Computed values

Cu₂O₃ (copper(III) oxide) in Fdd2, no. 43; PBEsol; lowest ω_opt(Γ) (< 0 if imaginary) 138.9 1/cm; α_V/3 (300 K) 5.962 ppm/°C; heat-capacity-weighted average of the mode Grüneisen parameters at 300 K 0.500; C_p(300 K) 94.00 J/(mol K); entropy at 298.15 K 90.20 J/(mol K)
VAsP in C2/m, no. 12; r2SCAN; lowest ω_opt(Γ) (< 0 if imaginary) 151.0 1/cm; α_V/3 (300 K) 8.194 ppm/°C; heat-capacity-weighted average of the mode Grüneisen parameters at 300 K 1.412; C_p(300 K) 66.42 J/(mol K); entropy at 298.15 K 68.85 J/(mol K)
AlTaO₄ (aluminum tantalate) in P2/c, no. 13; r2SCAN; lowest ω_opt(Γ) (< 0 if imaginary) 123.7 1/cm; α_V/3 (300 K) 4.044 ppm/°C; heat-capacity-weighted average of the mode Grüneisen parameters at 300 K 0.967; C_p(300 K) 104.28 J/(mol K); entropy at 298.15 K 86.76 J/(mol K) [observed: AlTaO4 (C2/m): heat capacity = 97.08 J/(mol K) (polycrystal, 273 K, DSC)]
RuPSe in P21/c; PBEsol; lowest ω_opt(Γ) (< 0 if imaginary) 133.1 1/cm; α_V/3 (300 K) 5.908 ppm/°C; heat-capacity-weighted average of the mode Grüneisen parameters at 300 K 1.345; C_p(300 K) 65.88 J/(mol K); entropy at 298.15 K 68.37 J/(mol K)
calcite-type cadmium carbonate (CdCO3), under 1.5 GPa pressure; r2SCAN; lowest ω_opt(Γ) (< 0 if imaginary) 84.25 1/cm; α_V/3 (300 K) 6.573 ppm/°C; heat-capacity-weighted average of the mode Grüneisen parameters at 300 K 0.898; C_p(300 K) 80.45 J/(mol K); entropy at 298.15 K 95.40 J/(mol K) [observed: CdCO3 (R-3c) at ambient pressure: linear thermal expansion coefficient = 19 10⁻⁶/K (along c), heat capacity = 82 J/(mol K) (298 K), standard entropy = 25.2 cal/(mol K) (298 K)]
half-Heusler HfIrBi in F4̄3m, no. 216; PBEsol; lowest ω_opt(Γ) (< 0 if imaginary) 139.4 1/cm; α_V/3 (300 K) 7.066 ppm/°C; heat-capacity-weighted average of the mode Grüneisen parameters at 300 K 1.742; C_p(300 K) 73.23 J/(mol K); entropy at 298.15 K 117.93 J/(mol K)
CoAl₄ in I4/mmm, no. 139; PBEsol; lowest ω_opt(Γ) (< 0 if imaginary) 85.45 1/cm; α_V/3 (300 K) 14.32 ppm/°C; heat-capacity-weighted average of the mode Grüneisen parameters at 300 K 1.745; C_p(300 K) 115.30 J/(mol K); entropy at 298.15 K 123.80 J/(mol K)
Ga₆PAs₄Sb in Pmm2, no. 25; r2SCAN; lowest ω_opt(Γ) (< 0 if imaginary) 32.26 1/cm; α_V/3 (300 K) 5.583 ppm/°C; heat-capacity-weighted average of the mode Grüneisen parameters at 300 K 0.721; C_p(300 K) 277.9 J/(mol K); entropy at 298.15 K 393.7 J/(mol K)
ScB₃N₄ in P4̄3m, no. 215; PBEsol; lowest ω_opt(Γ) (< 0 if imaginary) 316.8 1/cm; C_p(300 K) 109.52 J/(mol K); entropy at 298.15 K 73.816 J/(mol K)
CaIn₂P₂ in R3̄m, no. 166; r2SCAN; lowest ω_opt(Γ) (< 0 if imaginary) 65.69 1/cm; α_V/3 (300 K) 10.10 ppm/°C; linear thermal expansion coefficient perpendicular to the c axis at 300 K 9.636 ppm/°C; α_c at 300 K 11.03 ppm/°C; heat-capacity-weighted average of the mode Grüneisen parameters at 300 K 1.177; C_p(300 K) 117.00 J/(mol K)
ScBiSe₃ in P2₁/m, no. 11; r2SCAN; lowest ω_opt(Γ) (< 0 if imaginary) 36.05 1/cm; α_V/3 (300 K) 10.56 ppm/°C; heat-capacity-weighted average of the mode Grüneisen parameters at 300 K 0.519; C_p(300 K) 120.55 J/(mol K); entropy at 298.15 K 204.65 J/(mol K)
Hf₄CN₃ in Cmmm, no. 65; r2SCAN; lowest ω_opt(Γ) (< 0 if imaginary) 110.5 1/cm; α_V/3 (300 K) 5.928 ppm/°C; heat-capacity-weighted average of the mode Grüneisen parameters at 300 K 1.794; C_p(300 K) 158.16 J/(mol K); entropy at 298.15 K 169.84 J/(mol K)
ordered PbS₀.₅Se₀.₅ in R3̄m, no. 166; PET-OMAD-S (machine-learned potential); lowest ω_opt(Γ) (< 0 if imaginary) 51.03 1/cm; α_V/3 (300 K) 22.28 ppm/°C; linear thermal expansion coefficient perpendicular to the c axis at 300 K 18.88 ppm/°C; α_c at 300 K 29.09 ppm/°C; heat-capacity-weighted average of the mode Grüneisen parameters at 300 K 2.245; C_p(300 K) 51.10 J/(mol K)
RuGa₂ in Fddd, no. 70; PBEsol; lowest ω_opt(Γ) (< 0 if imaginary) 79.17 1/cm; α_V/3 (300 K) 9.986 ppm/°C; heat-capacity-weighted average of the mode Grüneisen parameters at 300 K 1.929; C_p(300 K) 71.10 J/(mol K); entropy at 298.15 K 90.99 J/(mol K) [observed: heat capacity = 72.15 J/(mol K) (polycrystal, 300 K, laser flash)]
Nb₃Rh in Pm3̄n, no. 223; PET-OMAD-S (machine-learned potential); lowest ω_opt(Γ) (< 0 if imaginary) 107.7 1/cm; α_V/3 (300 K) 7.416 ppm/°C; heat-capacity-weighted average of the mode Grüneisen parameters at 300 K 1.704; C_p(300 K) 97.04 J/(mol K); entropy at 298.15 K 145.52 J/(mol K)
wurtzite GaSb in P63mc; r2SCAN; lowest ω_opt(Γ) (< 0 if imaginary) 41.38 1/cm; α_V/3 (300 K) 6.564 ppm/°C; linear thermal expansion coefficient perpendicular to the c axis at 300 K 6.269 ppm/°C; α_c at 300 K 7.156 ppm/°C; heat-capacity-weighted average of the mode Grüneisen parameters at 300 K 0.771; C_p(300 K) 47.72 J/(mol K) [observed: GaSb (F-43m): linear thermal expansion coefficient = 6.35 10⁻⁶/K (300 K, handbook value), Grüneisen parameter = 0.75 (high-temperature value, thermal expansion), heat capacity = 48.5 J/(mol K) (298.15 K); GaSb (zincblende, F-43m): linear thermal expansion coefficient = 6.9 10⁻⁶/K (300 K), linear thermal expansion coefficient = 6.7 10⁻⁶/K]
stannite-type copper zinc silicon selenide (Cu2ZnSiSe4); PBEsol; lowest ω_opt(Γ) (< 0 if imaginary) 60.49 1/cm; α_V/3 (300 K) 7.592 ppm/°C; heat-capacity-weighted average of the mode Grüneisen parameters at 300 K 0.906; C_p(300 K) 186.72 J/(mol K); entropy at 298.15 K 278.88 J/(mol K)
Hf2MoPd in Fm-3m; r2SCAN; lowest ω_opt(Γ) (< 0 if imaginary) 148.3 1/cm; α_V/3 (300 K) 7.609 ppm/°C; heat-capacity-weighted average of the mode Grüneisen parameters at 300 K 1.741; C_p(300 K) 98.12 J/(mol K); entropy at 298.15 K 146.32 J/(mol K)
Mg₃GaN in Pm3̄m, no. 221; r2SCAN; lowest ω_opt(Γ) (< 0 if imaginary) 162.2 1/cm; α_V/3 (300 K) 13.15 ppm/°C; heat-capacity-weighted average of the mode Grüneisen parameters at 300 K 1.389; C_p(300 K) 110.20 J/(mol K); entropy at 298.15 K 124.20 J/(mol K)
GeSiN₂O in Cc, no. 9; PET-OMAD-S (machine-learned potential); lowest ω_opt(Γ) (< 0 if imaginary) 177.8 1/cm; α_V/3 (300 K) -0.449 ppm/°C; heat-capacity-weighted average of the mode Grüneisen parameters at 300 K -0.078; C_p(300 K) 77.60 J/(mol K); entropy at 298.15 K 67.75 J/(mol K)
MgPd₂Al in Fm3̄m, no. 225; LDA; lowest ω_opt(Γ) (< 0 if imaginary) 128.7 1/cm; α_V/3 (300 K) 12.83 ppm/°C; heat-capacity-weighted average of the mode Grüneisen parameters at 300 K 2.145; C_p(300 K) 95.04 J/(mol K); entropy at 298.15 K 125.84 J/(mol K)
Ti3W5 in Im-3m; PBEsol; lowest ω_opt(Γ) (< 0 if imaginary) 115.5 1/cm; α_V/3 (300 K) 6.267 ppm/°C; heat-capacity-weighted average of the mode Grüneisen parameters at 300 K 1.700; C_p(300 K) 195.76 J/(mol K); entropy at 298.15 K 267.68 J/(mol K)
RhSn2 in Fm-3m; PET-OMAD-S (machine-learned potential); lowest ω_opt(Γ) (< 0 if imaginary) 143.6 1/cm; α_V/3 (300 K) 12.84 ppm/°C; heat-capacity-weighted average of the mode Grüneisen parameters at 300 K 2.037; C_p(300 K) 74.13 J/(mol K); entropy at 298.15 K 118.89 J/(mol K)
löllingite (iron diarsenide) (FeAs2), under 4 GPa pressure; r2SCAN; lowest ω_opt(Γ) (< 0 if imaginary) 137.4 1/cm; α_V/3 (300 K) 6.766 ppm/°C; heat-capacity-weighted average of the mode Grüneisen parameters at 300 K 1.353; C_p(300 K) 67.29 J/(mol K); entropy at 298.15 K 73.17 J/(mol K) [observed: FeAs2 (loellingite, Pnnm) at ambient pressure: standard entropy = 80.06 J/(mol K) (298 K); FeAs2 (löllingite, Pnnm) at ambient pressure: heat capacity = 74.4 J/(mol K) (natural mineral)]